DFT results

[r²SCAN] YB2C [Pbam]: theoretical bandgap energy = 0.00 eV
[r2SCAN+U] MgFe3O2(PO4)2 [P21/m]: theoretical bandgap energy = 1.36 eV
[HSE] 6H-SiC [P63mc], started as P63mc (form 1): theoretical bandgap energy = 2.97 eV [expt.: band gap 3.05 eV (6H)]
[r2SCAN+D4] SbH2SCl3 [P21/m]: theoretical bandgap energy = 3.24 eV
[HSE] Y2CF2 [P-3m1]: theoretical bandgap energy = 1.94 eV
[HSE06@PBE] tungsten diselenide (WSe2), nanosheet, bilayer, parallel stacking, Se above a hollow site: theoretical bandgap energy = 1.89 eV
[r²SCAN] AuCo2LiO4 [C2/m]: theoretical bandgap energy = 0.99 eV
[GW (G0W0 from PBE)] rutile tin dioxide, +1% strain applied along the [001] axis: theoretical bandgap energy = 2.30 eV [expt.: unstrained SnO2 (rutile, P42/mnm): band gap 3.5 eV]
[DD-r2SCANH with spin-orbit coupling] HfI6Li2 [R-3]: theoretical bandgap energy = 3.35 eV
[DFT-LDA] hexagonal CdH2O2, nanosheet, 3-layer: theoretical bandgap energy = 1.80 eV [expt.: CdH2O2 (P-3m1): band gap 4.45 eV (nanostructure, 40 nm, optical absorption)]
[r²SCAN] CaGe2Ni3 [P6/mmm]: theoretical bandgap energy = 0.00 eV
[HSE] YScO3 [Pnma]: theoretical bandgap energy = 6.37 eV [expt.: YScO3 (amorphous): band gap 6.0 eV (film)]
[HSE] LiScTe2 [P-3m1]: theoretical bandgap energy = 1.24 eV
[r2SCAN+rVV10] Al2BiO6Sb [P-1]: theoretical bandgap energy = 3.16 eV
[HSE06@PBE] InBPSb [R3m], +3% biaxial strain in the (0001) plane, other dimensions held: theoretical bandgap energy = 0.99 eV
[r²SCAN] Os2NbGa [Fm-3m]: theoretical bandgap energy = 0.00 eV
[GGA-PBEsol] Al3LiTi2 [Cmmm]: theoretical bandgap energy = 0.00 eV
[r2SCAN+rVV10] La2PdSe4 [P4/mmm]: theoretical bandgap energy = 0.35 eV
[an optimally tuned hybrid with spin-orbit coupling] LuAsO4 [I41/a]: theoretical bandgap energy = 7.01 eV
[r²SCAN] ScFe2B2 [I4/mmm]: theoretical bandgap energy = 0.00 eV
[HSE] Li2CaI4 [I-4]: theoretical bandgap energy = 5.18 eV
[r²SCAN] Ca2ScAsS2 [I4/mmm]: theoretical bandgap energy = 0.21 eV
[HSE] CuGa2I7 [P1]: theoretical bandgap energy = 2.89 eV
[r²SCAN] LiTi2N3 [C2/m]: theoretical bandgap energy = 0.00 eV